r2SCAN+U gives double perovskite La$_2$CoIrO$_6$ a vibrational entropy (50 K) of 18 J/(mol K), a vibrational entropy (100 K) of 64 J/(mol K), a vibrational entropy (200 K) of 157 J/(mol K), a vibrational entropy (298 K) of 233 J/(mol K), a vibrational entropy (600 K) of 389 J/(mol K) and a vibrational entropy (1000 K) of 513 J/(mol K).
r²SCAN predicts that Cu$_3$VO$_6$ (space group Cmc2$_1$, orthorhombic) has a vibrational entropy (50 K) of 21 J/(mol K), a vibrational entropy (100 K) of 62 J/(mol K), a vibrational entropy (200 K) of 143 J/(mol K), a vibrational entropy (298 K) of 210 J/(mol K), a vibrational entropy (600 K) of 357 J/(mol K) and a vibrational entropy (1000 K) of 478 J/(mol K).
r2SCAN+rVV10 predicts that InSbTe3 (space group R3m) has a vibrational entropy (50 K) of 49.5 J/(mol K), a vibrational entropy (100 K) of 112.5 J/(mol K), a vibrational entropy (200 K) of 192.0 J/(mol K), a vibrational entropy (298 K) of 240.0 J/(mol K), a vibrational entropy (600 K) of 326.5 J/(mol K) and a vibrational entropy (1000 K) of 390.0 J/(mol K).
r²SCAN predicts that BaZnBe$_2$(BO$_3$)$_2$F$_2$ (space group P$\bar{3}$, trigonal) has a vibrational entropy (50 K) of 13 J/(mol K), a vibrational entropy (100 K) of 52 J/(mol K), a vibrational entropy (200 K) of 139 J/(mol K), a vibrational entropy (298 K) of 216 J/(mol K), a vibrational entropy (600 K) of 399 J/(mol K) and a vibrational entropy (1000 K) of 559 J/(mol K).
r2SCAN+rVV10 gives AsTe (space group P-1) a vibrational entropy (50 K) of 21.0 J/(mol K), a vibrational entropy (100 K) of 42.6 J/(mol K), a vibrational entropy (200 K) of 72.0 J/(mol K), a vibrational entropy (298 K) of 90.8 J/(mol K), a vibrational entropy (600 K) of 125.0 J/(mol K) and a vibrational entropy (1000 K) of 150.2 J/(mol K).
r2SCAN+U predicts that Ba4Mn3ZrO12 (space group R-3m) has a vibrational entropy (50 K) of 34 J/(mol K), a vibrational entropy (100 K) of 116 J/(mol K), a vibrational entropy (200 K) of 286 J/(mol K), a vibrational entropy (298 K) of 428 J/(mol K), a vibrational entropy (600 K) of 734 J/(mol K) and a vibrational entropy (1000 K) of 978 J/(mol K).
r²SCAN predicts that beta-Rb$_2$C$_2$O$_4$ has a vibrational entropy (50 K) of 31.2 J/(mol K), a vibrational entropy (100 K) of 82.4 J/(mol K), a vibrational entropy (200 K) of 156.0 J/(mol K), a vibrational entropy (298 K) of 207.2 J/(mol K), a vibrational entropy (600 K) of 313.6 J/(mol K) and a vibrational entropy (1000 K) of 404.8 J/(mol K).
r2SCAN+rVV10 gives C$_8$H$_{18}$ClLiN$_2$O$_4$ (space group Fdd2, orthorhombic) a vibrational entropy (50 K) of 48 J/(mol K), a vibrational entropy (100 K) of 126 J/(mol K), a vibrational entropy (200 K) of 262 J/(mol K), a vibrational entropy (298 K) of 371 J/(mol K), a vibrational entropy (600 K) of 649 J/(mol K) and a vibrational entropy (1000 K) of 938 J/(mol K).
r2SCAN+rVV10 predicts that K$_3$AsSe$_3$ (space group P2$_1$3, cubic) has a vibrational entropy (50 K) of 54.6 J/(mol K), a vibrational entropy (100 K) of 130.9 J/(mol K), a vibrational entropy (200 K) of 235.9 J/(mol K), a vibrational entropy (298 K) of 301.7 J/(mol K), a vibrational entropy (600 K) of 421.4 J/(mol K) and a vibrational entropy (1000 K) of 510.3 J/(mol K).
r²SCAN predicts that alpha-Cu3V2O8 (space group P-1) has a vibrational entropy (50 K) of 21 J/(mol K), a vibrational entropy (100 K) of 72 J/(mol K), a vibrational entropy (200 K) of 176 J/(mol K), a vibrational entropy (298 K) of 263 J/(mol K), a vibrational entropy (600 K) of 452 J/(mol K) and a vibrational entropy (1000 K) of 608 J/(mol K).
r2SCAN+rVV10 predicts that Cd$_2$Sn$_2$As$_3$P (space group C2, monoclinic) has a vibrational entropy (50 K) of 51.2 J/(mol K), a vibrational entropy (100 K) of 121.6 J/(mol K), a vibrational entropy (200 K) of 229.6 J/(mol K), a vibrational entropy (298 K) of 302.4 J/(mol K), a vibrational entropy (600 K) of 437.6 J/(mol K) and a vibrational entropy (1000 K) of 538.4 J/(mol K).
r2SCAN+rVV10 gives Bi8Te9 (space group R-3m) a vibrational entropy (50 K) of 197 J/(mol K), a vibrational entropy (100 K) of 427 J/(mol K), a vibrational entropy (200 K) of 702 J/(mol K), a vibrational entropy (298 K) of 869 J/(mol K), a vibrational entropy (600 K) of 1163 J/(mol K) and a vibrational entropy (1000 K) of 1379 J/(mol K). When Bi8Te9 (R-3m) is measured, the standard entropy is 896.9 J/(mol K) (powder, 298 K, EMF of concentration cells).
r2SCAN+rVV10 predicts that AlAsO$_3$ (space group R$\bar{3}$, rhombohedral) has a vibrational entropy (50 K) of 4.0 J/(mol K), a vibrational entropy (100 K) of 14.0 J/(mol K), a vibrational entropy (200 K) of 43.0 J/(mol K), a vibrational entropy (298 K) of 72.5 J/(mol K), a vibrational entropy (600 K) of 143.0 J/(mol K) and a vibrational entropy (1000 K) of 202.5 J/(mol K).
r²SCAN gives CsLiN$_2$H$_4$S$_2$O$_6$ (space group P$\bar{1}$, triclinic) a vibrational entropy (50 K) of 46 J/(mol K), a vibrational entropy (100 K) of 110 J/(mol K), a vibrational entropy (200 K) of 208 J/(mol K), a vibrational entropy (298 K) of 286 J/(mol K), a vibrational entropy (600 K) of 469 J/(mol K) and a vibrational entropy (1000 K) of 634 J/(mol K).
r2SCAN+U gives K$_2$Ni$_2$(SO$_4$)$_3$ (space group P2$_1$3, cubic) a vibrational entropy (50 K) of 38 J/(mol K), a vibrational entropy (100 K) of 124 J/(mol K), a vibrational entropy (200 K) of 274 J/(mol K), a vibrational entropy (298 K) of 390 J/(mol K), a vibrational entropy (600 K) of 648 J/(mol K) and a vibrational entropy (1000 K) of 868 J/(mol K).
r2SCAN+rVV10 gives chalcostibite CuSbS2 (space group Pnma) a vibrational entropy (50 K) of 19.6 J/(mol K), a vibrational entropy (100 K) of 51.2 J/(mol K), a vibrational entropy (200 K) of 102.0 J/(mol K), a vibrational entropy (298 K) of 137.6 J/(mol K), a vibrational entropy (600 K) of 204.4 J/(mol K) and a vibrational entropy (1000 K) of 254.8 J/(mol K). Experiment gives it a standard entropy of 147.5 J/(mol K) (298 K, EMF with a Cu+ solid electrolyte).
r²SCAN predicts that KLi$_2$As (space group Pmmn, orthorhombic) has a vibrational entropy (50 K) of 15.2 J/(mol K), a vibrational entropy (100 K) of 42.8 J/(mol K), a vibrational entropy (200 K) of 88.8 J/(mol K), a vibrational entropy (298 K) of 122.4 J/(mol K), a vibrational entropy (600 K) of 187.6 J/(mol K) and a vibrational entropy (1000 K) of 237.6 J/(mol K).
r2SCAN+rVV10 predicts that Rb$_2$CuVS$_4$ (space group Fddd, orthorhombic) has a vibrational entropy (50 K) of 43.2 J/(mol K), a vibrational entropy (100 K) of 108.8 J/(mol K), a vibrational entropy (200 K) of 208.0 J/(mol K), a vibrational entropy (298 K) of 277.6 J/(mol K), a vibrational entropy (600 K) of 409.6 J/(mol K) and a vibrational entropy (1000 K) of 509.6 J/(mol K).
r²SCAN gives Pt$_6$Si$_5$ (space group P2$_1$/m, monoclinic) a vibrational entropy (50 K) of 44 J/(mol K), a vibrational entropy (100 K) of 125 J/(mol K), a vibrational entropy (200 K) of 257 J/(mol K), a vibrational entropy (298 K) of 352 J/(mol K), a vibrational entropy (600 K) of 534 J/(mol K) and a vibrational entropy (1000 K) of 671 J/(mol K).
r²SCAN gives pyrochlore Gd$_2$Sn$_2$O$_7$ a vibrational entropy (50 K) of 16 J/(mol K), a vibrational entropy (100 K) of 60 J/(mol K), a vibrational entropy (200 K) of 153 J/(mol K), a vibrational entropy (298 K) of 230 J/(mol K), a vibrational entropy (600 K) of 397 J/(mol K) and a vibrational entropy (1000 K) of 531 J/(mol K). In experiments on it, the standard entropy is 260.1 J/(mol K) (powder, 298.15 K, relaxation and adiabatic calorimetry).
r2SCAN+rVV10 predicts that Sr$_4$SbNTe (space group Cmcm, orthorhombic) has a vibrational entropy (50 K) of 45.5 J/(mol K), a vibrational entropy (100 K) of 119.0 J/(mol K), a vibrational entropy (200 K) of 219.8 J/(mol K), a vibrational entropy (298 K) of 284.2 J/(mol K), a vibrational entropy (600 K) of 403.2 J/(mol K) and a vibrational entropy (1000 K) of 491.4 J/(mol K).
r2SCAN+U predicts that V$_2$O$_3$ (space group Iba2, orthorhombic) has a vibrational entropy (50 K) of 2.0 J/(mol K), a vibrational entropy (100 K) of 11.5 J/(mol K), a vibrational entropy (200 K) of 43.0 J/(mol K), a vibrational entropy (298 K) of 75.5 J/(mol K), a vibrational entropy (600 K) of 149.5 J/(mol K) and a vibrational entropy (1000 K) of 210.0 J/(mol K). When V2O3 (corundum, R-3c) is measured, the standard entropy is 23.5 cal/(mol K) (298.15 K).
r2SCAN+rVV10 predicts that SmOBr (space group P4/nmm) has a vibrational entropy (50 K) of 11.4 J/(mol K), a vibrational entropy (100 K) of 33.9 J/(mol K), a vibrational entropy (200 K) of 68.4 J/(mol K), a vibrational entropy (298 K) of 93.3 J/(mol K), a vibrational entropy (600 K) of 141.6 J/(mol K) and a vibrational entropy (1000 K) of 179.1 J/(mol K).
r²SCAN predicts that CdO (space group I4/mcm, tetragonal) has a vibrational entropy (50 K) of 6.6 J/(mol K), a vibrational entropy (100 K) of 19.0 J/(mol K), a vibrational entropy (200 K) of 40.6 J/(mol K), a vibrational entropy (298 K) of 57.0 J/(mol K), a vibrational entropy (600 K) of 89.4 J/(mol K) and a vibrational entropy (1000 K) of 114.2 J/(mol K). In experiments on CdO (cubic, Fm-3m), the standard entropy is 55 J/(mol K).
r²SCAN gives Ba3ZnRu2O9 (space group P63/mmc) a vibrational entropy (50 K) of 32 J/(mol K), a vibrational entropy (100 K) of 108 J/(mol K), a vibrational entropy (200 K) of 252 J/(mol K), a vibrational entropy (298 K) of 364 J/(mol K), a vibrational entropy (600 K) of 598 J/(mol K) and a vibrational entropy (1000 K) of 783 J/(mol K).
r²SCAN gives TaRu7 (space group P-6m2) a vibrational entropy (50 K) of 13.6 J/(mol K), a vibrational entropy (100 K) of 68.8 J/(mol K), a vibrational entropy (200 K) of 173.6 J/(mol K), a vibrational entropy (298 K) of 245.6 J/(mol K), a vibrational entropy (600 K) of 380.8 J/(mol K) and a vibrational entropy (1000 K) of 481.6 J/(mol K).
r2SCAN+U gives Mn$_3$Cr$_3$O$_8$ (space group C2/m, monoclinic) a vibrational entropy (50 K) of 8 J/(mol K), a vibrational entropy (100 K) of 41 J/(mol K), a vibrational entropy (200 K) of 136 J/(mol K), a vibrational entropy (298 K) of 227 J/(mol K), a vibrational entropy (600 K) of 434 J/(mol K) and a vibrational entropy (1000 K) of 605 J/(mol K).
r²SCAN gives AgHgF$_4$ (space group I4/mcm, tetragonal) a vibrational entropy (50 K) of 22.2 J/(mol K), a vibrational entropy (100 K) of 64.8 J/(mol K), a vibrational entropy (200 K) of 136.2 J/(mol K), a vibrational entropy (298 K) of 187.8 J/(mol K), a vibrational entropy (600 K) of 286.8 J/(mol K) and a vibrational entropy (1000 K) of 361.8 J/(mol K).
r²SCAN predicts that BaCuTiS$_3$ (space group Cmcm, orthorhombic) has a vibrational entropy (50 K) of 18.6 J/(mol K), a vibrational entropy (100 K) of 61.2 J/(mol K), a vibrational entropy (200 K) of 136.8 J/(mol K), a vibrational entropy (298 K) of 189.6 J/(mol K), a vibrational entropy (600 K) of 289.8 J/(mol K) and a vibrational entropy (1000 K) of 365.4 J/(mol K).
r2SCAN+rVV10 gives K$_4$CdBr$_6$ (space group R$\bar{3}$c, rhombohedral) a vibrational entropy (50 K) of 99 J/(mol K), a vibrational entropy (100 K) of 236 J/(mol K), a vibrational entropy (200 K) of 410 J/(mol K), a vibrational entropy (298 K) of 517 J/(mol K), a vibrational entropy (600 K) of 707 J/(mol K) and a vibrational entropy (1000 K) of 847 J/(mol K).
r²SCAN predicts that cubic ZnIn2S4 (space group Fd-3m) has a vibrational entropy (50 K) of 23.8 J/(mol K), a vibrational entropy (100 K) of 70.7 J/(mol K), a vibrational entropy (200 K) of 156.1 J/(mol K), a vibrational entropy (298 K) of 217.7 J/(mol K), a vibrational entropy (600 K) of 333.9 J/(mol K) and a vibrational entropy (1000 K) of 422.1 J/(mol K).
r²SCAN predicts that half-Heusler ScNiSb has a vibrational entropy (50 K) of 5.4 J/(mol K), a vibrational entropy (100 K) of 25.5 J/(mol K), a vibrational entropy (200 K) of 63.6 J/(mol K), a vibrational entropy (298 K) of 90.3 J/(mol K), a vibrational entropy (600 K) of 140.7 J/(mol K) and a vibrational entropy (1000 K) of 178.5 J/(mol K).